Calculated properties

Calculations on orthorhombic IrY6S4 (space group Cmcm) with r2SCAN yield an energy above hull (E_hull) of 0.0 meV per atom, a crystal binding energy relative to isolated atoms of 5.83 eV atom⁻¹, a DOS at the Fermi level of 0.41 per eV per atom, a bare linear specific-heat coefficient γb of 10.6 mJ/(mol K²), a density of 5.68 g/cm³ and a ΔEf with SOC of -1.859 eV atom⁻¹.
In experiments on Ba2FeReO6 (cubic double perovskite, Fm-3m), the Sommerfeld coefficient is 23.1 mJ/(mol K²) (polycrystal). With r²SCAN+U, we obtain for Ba2FeReO6 (space group I4/mmm) an energy above hull (E_hull) of 0.0 meV per atom, a DOS at the Fermi level of 0.28 per eV per atom, a bare linear specific-heat coefficient γb of 6.6 mJ/(mol K²), a density of 7.59 g/cm³ and a ΔEf with SOC of -2.485 eV atom⁻¹.
With r2SCAN, we obtain for orthorhombic Rh4Sc3As4 (space group Immm) an energy above hull (E_hull) of 47 meV per atom, a crystal binding energy relative to isolated atoms of 5.18 eV atom⁻¹, a DOS at the Fermi level of 0.39 per eV per atom, a bare linear specific-heat coefficient γb of 10.1 mJ/(mol K²) and a density of 7.77 g/cm³.
Calculations on rhombohedral Zn3AgMg2 (space group R-3m) with r2SCAN yield an energy above hull (E_hull) of 0.0 meV per atom, a crystal binding energy relative to isolated atoms of 1.96 eV atom⁻¹, a DOS at the Fermi level of 0.23 per eV per atom, a bare linear specific-heat coefficient γb of 3.24 mJ/(mol K²) and a density of 5.86 g/cm³.
Calculations on Hf3Co4P4 (space group Immm) with r2SCAN yield an energy above hull (E_hull) of 71 meV per atom, a crystal binding energy relative to isolated atoms of 5.65 eV atom⁻¹, a DOS at the Fermi level of 0.24 per eV per atom, a bare linear specific-heat coefficient γb of 6.3 mJ/(mol K²), a density of 10.39 g/cm³ and a ΔEf with SOC of -0.961 eV atom⁻¹.
Calculations on tetragonal AlAu5Sr (space group I-4m2) with r2SCAN yield an energy above hull (E_hull) of 12 meV per atom, a crystal binding energy relative to isolated atoms of 3.73 eV atom⁻¹, a DOS at the Fermi level of 0.31 per eV per atom, a bare linear specific-heat coefficient γb of 5.18 mJ/(mol K²), a density of 13.31 g/cm³ and a ΔEf with SOC of -0.519 eV atom⁻¹.
Calculations on monoclinic Al3Sc5 (space group C2/m) with r2SCAN yield an energy above hull (E_hull) of 54 meV per atom, a crystal binding energy relative to isolated atoms of 4.21 eV atom⁻¹, a DOS at the Fermi level of 1.06 per eV per atom, a bare linear specific-heat coefficient γb of 20.08 mJ/(mol K²) and a density of 2.90 g/cm³.
Calculations on orthorhombic Al5Ag5La2 (space group Pmmm) with r2SCAN yield an energy above hull (E_hull) of 0.0 meV per atom, a crystal binding energy relative to isolated atoms of 3.74 eV atom⁻¹, a DOS at the Fermi level of 0.32 per eV per atom, a bare linear specific-heat coefficient γb of 8.9 mJ/(mol K²) and a density of 6.59 g/cm³.
Calculations on rhombohedral CdHg3Cs2F12 (space group R-3m) with r2SCAN yield an energy above hull (E_hull) of 59 meV per atom, a crystal binding energy relative to isolated atoms of 2.71 eV atom⁻¹, a DOS at the Fermi level of 0.23 per eV per atom, a bare linear specific-heat coefficient γb of 9.9 mJ/(mol K²), a density of 5.35 g/cm³ and a ΔEf with SOC of -1.913 eV atom⁻¹.
With r2SCAN, we obtain for monoclinic Ba5Ge4 (space group C2/m) an energy above hull (E_hull) of 34 meV per atom, a crystal binding energy relative to isolated atoms of 3.51 eV atom⁻¹, a DOS at the Fermi level of 0.19 per eV per atom, a bare linear specific-heat coefficient γb of 4.05 mJ/(mol K²) and a density of 5.17 g/cm³.
Calculations on monoclinic RuMg2Ge2 (space group C2/m) with r2SCAN yield an energy above hull (E_hull) of 80 meV per atom, a crystal binding energy relative to isolated atoms of 3.77 eV atom⁻¹, a DOS at the Fermi level of 0.41 per eV per atom, a bare linear specific-heat coefficient γb of 4.80 mJ/(mol K²) and a density of 5.47 g/cm³.
With r2SCAN, we obtain for Hf6NiGa2 (space group P-62m) an energy above hull (E_hull) of 0.0 meV per atom, a crystal binding energy relative to isolated atoms of 5.81 eV atom⁻¹, a DOS at the Fermi level of 0.86 per eV per atom, a bare linear specific-heat coefficient γb of 18.27 mJ/(mol K²), a density of 12.21 g/cm³ and a ΔEf with SOC of -0.429 eV atom⁻¹.
With r²SCAN+rVV10, we obtain for triclinic Sn4AuAs2 (space group P-1) an energy above hull (E_hull) of 102 meV per atom, a crystal binding energy relative to isolated atoms of 3.40 eV atom⁻¹, a DOS at the Fermi level of 0.39 per eV per atom, a bare linear specific-heat coefficient γb of 6.51 mJ/(mol K²), a density of 7.71 g/cm³ and a ΔEf with SOC of 0.000 eV atom⁻¹.
Calculations on Mg3Pd4Al2 (space group P-3m1) with r2SCAN yield an energy above hull (E_hull) of 46 meV per atom, a crystal binding energy relative to isolated atoms of 3.92 eV atom⁻¹, a DOS at the Fermi level of 0.35 per eV per atom, a bare linear specific-heat coefficient γb of 7.38 mJ/(mol K²) and a density of 6.62 g/cm³.
With r2SCAN, we obtain for Ba2HgF8 (space group Immm) an energy above hull (E_hull) of 7 meV per atom, a crystal binding energy relative to isolated atoms of 3.82 eV atom⁻¹, a DOS at the Fermi level of 0.56 per eV per atom, a bare linear specific-heat coefficient γb of 14.5 mJ/(mol K²), a density of 6.22 g/cm³ and a ΔEf with SOC of -2.777 eV atom⁻¹.
In the lab, MnSi2 (phase not stated) shows a density of 5.24 g/cm³ (286 K). Calculations on tetragonal MnSi2 (manganese disilicide) (space group I4/mmm) with r2SCAN yield an energy above hull (E_hull) of 39 meV per atom, a crystal binding energy relative to isolated atoms of 4.39 eV atom⁻¹, a DOS at the Fermi level of 0.17 per eV per atom, a bare linear specific-heat coefficient γb of 1.23 mJ/(mol K²) and a density of 5.29 g/cm³.
Measurements on AuSc (Pm-3m) find a formation enthalpy of -152 kJ/mol. With r2SCAN, we obtain for monoclinic AuSc (space group P21/m) an energy above hull (E_hull) of 0.0 meV per atom, a crystal binding energy relative to isolated atoms of 4.59 eV atom⁻¹, a DOS at the Fermi level of 0.70 per eV per atom, a bare linear specific-heat coefficient γb of 3.30 mJ/(mol K²), a density of 10.09 g/cm³ and a ΔEf with SOC of -0.908 eV atom⁻¹.
With r2SCAN, we obtain for Zr6Ga2B (space group P-62m) an energy above hull (E_hull) of 51 meV per atom, a crystal binding energy relative to isolated atoms of 5.59 eV atom⁻¹, a DOS at the Fermi level of 1.18 per eV per atom, a bare linear specific-heat coefficient γb of 25.11 mJ/(mol K²) and a density of 6.64 g/cm³.
With r2SCAN, we obtain for monoclinic Al8CoFe2 (space group C2/m) an energy above hull (E_hull) of 102 meV per atom, a crystal binding energy relative to isolated atoms of 4.08 eV atom⁻¹, a DOS at the Fermi level of 0.33 per eV per atom, a bare linear specific-heat coefficient γb of 8.5 mJ/(mol K²) and a density of 4.08 g/cm³.
With r2SCAN, we obtain for Hf3Al (space group P63/mmc) an energy above hull (E_hull) of 18 meV per atom, a crystal binding energy relative to isolated atoms of 5.91 eV atom⁻¹, a DOS at the Fermi level of 0.53 per eV per atom, a bare linear specific-heat coefficient γb of 4.96 mJ/(mol K²), a density of 11.52 g/cm³ and a ΔEf with SOC of -0.242 eV atom⁻¹.
With r2SCAN, we obtain for tetragonal Ga2ZnY2 (space group P4/mbm) an energy above hull (E_hull) of 89 meV per atom, a crystal binding energy relative to isolated atoms of 3.70 eV atom⁻¹, a DOS at the Fermi level of 0.42 per eV per atom, a bare linear specific-heat coefficient γb of 5.00 mJ/(mol K²) and a density of 5.91 g/cm³.
With r²SCAN+rVV10, we obtain for Au2PuCl6 (space group C2/c) an energy above hull (E_hull) of 77 meV per atom, a crystal binding energy relative to isolated atoms of 3.39 eV atom⁻¹, a DOS at the Fermi level of 0.47 per eV per atom, a bare linear specific-heat coefficient γb of 9.90 mJ/(mol K²), a density of 5.79 g/cm³ and a ΔEf with SOC of -1.256 eV atom⁻¹.
Calculations on tetragonal Bi4Sr10O3 (space group I4/mmm) with r²SCAN+rVV10 yield an energy above hull (E_hull) of 78 meV per atom, a crystal binding energy relative to isolated atoms of 3.96 eV atom⁻¹, a DOS at the Fermi level of 0.37 per eV per atom, a bare linear specific-heat coefficient γb of 14.8 mJ/(mol K²), a density of 5.94 g/cm³ and a ΔEf with SOC of -1.693 eV atom⁻¹.
Calculations on Ba6NSe2I3 (space group C2/m) with r²SCAN+rVV10 yield an energy above hull (E_hull) of 26 meV per atom, a crystal binding energy relative to isolated atoms of 4.09 eV atom⁻¹, a DOS at the Fermi level of 0.45 per eV per atom, a bare linear specific-heat coefficient γb of 12.8 mJ/(mol K²), a density of 5.26 g/cm³ and a ΔEf with SOC of -1.762 eV atom⁻¹.